Simulation summary

The (11-20) surface plane of KIrS2 in No. 164 (thickness t = 14.7 Å) was studied in r²SCAN, where its surface EA equals 2.74 eV.

The (010) surface of Sr2LaSbO6 in P21/c (ending in O over O and SrO, from the bulk band edges) was studied in r²SCAN, where its surface EA equals 1.46 eV.

The (011) surface of Sr2ZnF6 in Cmce (ending in half a plane of Sr over 3 F, half a plane of Sr, ZnF4 (out of Zn2F6) and 2 Sr, from the bulk band edges) was studied in HSE06, where its surface EA equals -0.55 eV.

Within r²SCAN, the (001) surface plane of BaS2O7 in No. 2 (outermost layer a half layer of Ba, subsurface 3 O, from the bulk band edges) is found to have a surface EA of 0.64 eV.

V_{Te}[0] (site 2 of 9) in a sheet of Bi3InSb2Te9 (calculated in a cell of 30 atoms) was studied in r²SCAN (remark: doubtful), where its EA equals 4.67 eV.

The (110) surface plane of Ba5Ir2O10 in No. 20 (outermost layer a half layer of Ba4O2, subsurface O, from the bulk band edges) was studied in r²SCAN, where its surface EA equals 2.59 eV.

The (001) surface plane of YZr4O9 in No. 1 (outermost layer YO, subsurface O, Zr and 2 O, from the bulk band edges) was studied in HSE06, where its surface EA equals 2.73 eV.

The (001) surface plane of Cs(NH3)OH in No. 14 (outermost layer H (out of CsH2), subsurface O, O, H, CsH (out of CsH2), H, N, H, 2 H, Cs, H, N, N, H, Cs, 2 H, H, N, H and CsH2, from the bulk band edges) was studied in r2SCAN+rVV10, where its surface EA equals 0.19 eV.

Within r²SCAN, the (001) surface plane of AlRuO4 in No. 14 (outermost layer 2 O, subsurface AlRu, from the bulk band edges) is found to have a surface EA of 5.85 eV.

The (110) surface plane of wurtzstannite Cu2ZnSnS4 (outermost layer S, subsurface Zn, from the bulk band edges) was studied in r²SCAN, where its surface EA equals 4.51 eV.

Within r²SCAN, the (100) surface of Ba2Si in Pnma (ending in Ba over Ba and 2 Si, from the bulk band edges) (remark: The ionisation energy lies outside the usual range, so it may be wrong) is found to have a surface EA of 1.60 eV.

Within r²SCAN, the (010) surface plane of andalusite (Al2SiO5) (outermost layer AlO2 (out of AlO4), subsurface a half layer of Si, 2 O (out of AlO4) and O, from the bulk band edges) is found to have a surface EA of 1.70 eV.

The (210) surface plane of Ba6ZrS8 in No. 225 (outermost layer S, subsurface Ba2ZrS2, from the bulk band edges) was studied in r2SCAN+rVV10, where its surface EA equals 2.60 eV.

The (11-20) surface plane of InGa3BP5 in No. 160 (thickness t = 3.8 Å) was studied in HSE06, where its surface EA equals 3.57 eV.

Within r²SCAN, the (100) surface of In3Al2AsSb4 in C2 (5.0 Å film) is found to have a surface EA of 3.90 eV.

Within r2SCAN+U, the (110) surface of BaMo(PO4)2 in P-1 (ending in O over O, from the bulk band edges) is found to have a surface EA of 5.00 eV.

Within r2SCAN+rVV10, the (110) surface of Mg2TeS in I-42d (ending in Mg over TeS, from the bulk band edges) is found to have a surface EA of 3.01 eV.

Within r2SCAN+U, the (111) surface of Sr2SnVO6 in P21/c (ending in O (out of 4 O) over 3 O (out of 4 O) and O, from the bulk band edges) is found to have a surface EA of 4.11 eV.

Within PBEsol+D3, the (10-10) surface of BeZn2STe2 in P63mc (10.4 Å film) is found to have a surface EA of 3.81 eV.

The (100) surface plane of NaBr·2H2O in No. 14 (outermost layer 2 H, subsurface Br, from the bulk band edges) was studied in HSE06, where its surface EA equals 1.33 eV.

Within r²SCAN, the (110) surface plane of Ca2SnO4 in No. 55 (outermost layer Ca, subsurface O, from the bulk band edges) is found to have a surface EA of 1.21 eV.

Within r²SCAN, the (101) surface of Zn2SnGeP4 in I-4 (ending in half a plane of P over Zn, from the bulk band edges) is found to have a surface EA of 3.50 eV.

Within r2SCAN+D3(BJ), the (110) surface plane of RbScO2 in No. 122 (thickness t = 8.4 Å) is found to have a surface EA of 1.24 eV.

The (100) surface of ZnMnAl4Se8 in P-4 (ending in 2 Se (out of 3 Se) over MnAl2, from the bulk band edges) was studied in HSE06, where its surface EA equals 4.06 eV.

The (010) surface plane of CuHgInTe3 in No. 8 (thickness t = 4.4 Å) was studied in HISS, where its surface EA equals 3.41 eV.

The (010) surface plane of Zr3O3N2 in No. 8 (outermost layer Zr3O3N2, subsurface Zr3O3N2, from the bulk band edges) was studied in r²SCAN, where its surface EA equals 2.26 eV.

Within MGGAC, an atomically thin sheet of RhTeBr in No. 156 (2 monolayers) (remark: doubtful) is found to have a surface EA of 4.21 eV.

Within r²SCAN, the (100) surface plane of BaGa2O3S in No. 44 (outermost layer Ba2O2, subsurface Ga2S, from the bulk band edges) is found to have a surface EA of 1.03 eV.

Within r²SCAN, the (21-34) surface plane of Gd6MoO12 in No. 148 (outermost layer GdO2, subsurface Gd4MoO8, from the bulk band edges) is found to have a surface EA of 2.91 eV.

The (111) surface plane of beta-SnSe in No. 63 (outermost layer SnSe, subsurface SnSe, from the bulk band edges) was studied in HSE06, where its surface EA equals 4.17 eV. Measurements on SnSe (orthorhombic (GeS-type, Pnma)) find a surface electron affinity of 4.03 eV ((100) face, photoemission plus optical absorption).

The (11-1) surface plane of YAg(CO3)2 in No. 15 (outermost layer YCO2, subsurface O, from the bulk band edges) was studied in r²SCAN, where its surface EA equals 2.67 eV.

Within r²SCAN, the (11-1) surface plane of ordered Ga0.75Al0.25N in No. 8 (outermost layer Ga2N2, subsurface GaAlN2, from the bulk band edges) is found to have a surface EA of 3.13 eV.